Calculated properties

According to r²SCAN, the neutral Va_S defect in V₇S₈ (space group No. 2) (S-rich chemical potentials, position 2i, (x, y, z) = (0.17, 0.55, 0.24)) has a formation energy of 4.10 eV.

According to a hybrid's calculation of manganese's light (HSE06 ΔSCF on r²SCAN+U's structure, scaled to measurement), beta-MgCl₂ has an energy of Mn²⁺'s emission of 1.91 eV.

According to r²SCAN+U shifted to the HSE06 gap, Mn₂PtO₆ (space group No. 150) has a refractive index at 589 nm (across c) of 4.07 and a refractive index at 589 nm (along c) of 3.87.

According to r²SCAN, Si migration by the interstitial mechanism in YF3 (space group Pnma) (orthorhombic, charge 0) has a migration barrier (along [0 1 0]) of 0.50 eV and a upper bound on the migration barrier (in all three dimensions) of 0.94 eV.

According to r²SCAN, PtRhO₄ (space group No. 10) has a nearest neighbours (Rh–O) of 1.97 Å and a nearest neighbours (Pt–O) of 1.98 Å.

According to r²SCAN, HfZr₂NiPd₃As₄ (space group No. 6) has a mean Bader basin volume (Hf) of 13.8 Å³, a mean Bader basin volume (Zr) of 14.0 Å³, a mean Bader basin volume (Ni) of 13.1 Å³, a mean Bader basin volume (Pd) of 18.2 Å³ and a mean Bader basin volume (As) of 21.1 Å³.

According to r²SCAN, ScTaP (space group No. 62) has a mean interband ε2 from 800 to 2500 nm of 26.

According to r²SCAN, BaAg₂Al₅ (space group No. 71) has an interband ε2 (3 eV) of 17 and an interband ε2 (5 eV) of 3.8.

According to SG4, Rb₃AuBr₂ (space group No. 71) has a hole mass (harmonic mean over directions) of 1.994 m_e.

At the r²SCAN with HSE06 band edges level, the N_O defect in Sc₁₁Nb₃O₂₄ (space group No. 1) (lattice site 1a (0.44 0.84 0.76), growth environment most favourable for its incorporation) shows a formation energy with Fermi level in mid gap of 2.00 eV.

At the r²SCAN level, Ti2Ni2InSb (space group I-42d) shows a hole mass (in the ab plane) of 1.4 m_e and a hole mass (along c) of 1.5 m_e.

According to r²SCAN, CsK₂ (space group No. 194) has an elastic constant (C11) of 4.6 GPa, an elastic constant (C12) of 1.9 GPa, an elastic constant (C13) of 1.7 GPa, an elastic constant (C33) of 4.7 GPa and an elastic constant (C44) of 1.1 GPa.

According to r²SCAN, HfVMo2N4 (space group P3m1) (+0.5% biaxial strain in the (0001) plane) has a strain normal to the (0001) plane of -0.289 %.

According to r²SCAN, ZrNiB₄ (space group No. 55) has a formation energy of -0.61 eV per atom.

At the r²SCAN level, NiRhIO₆ (space group No. 163) shows a largest spin moment within a sphere of 1.67 μB, a mean spin splitting in the top 1 eV of filled states of 0.013 eV, a mean spin splitting in the bottom 1 eV of empty states of 0.024 eV and a best other order less best altermagnet of 5.3 meV per magnetic atom.

At the r²SCAN+rVV10 level, the interface between Co (0001) and anatase-type TiO₂ (001) (remark: this method failed a lab check: a work of adhesion's change between two substrates) shows a work of separation of 1.46 J/m², a work of adhesion (at most twice the metal's surface energy) of 1.46 J/m² and a contact angle of 115 degrees.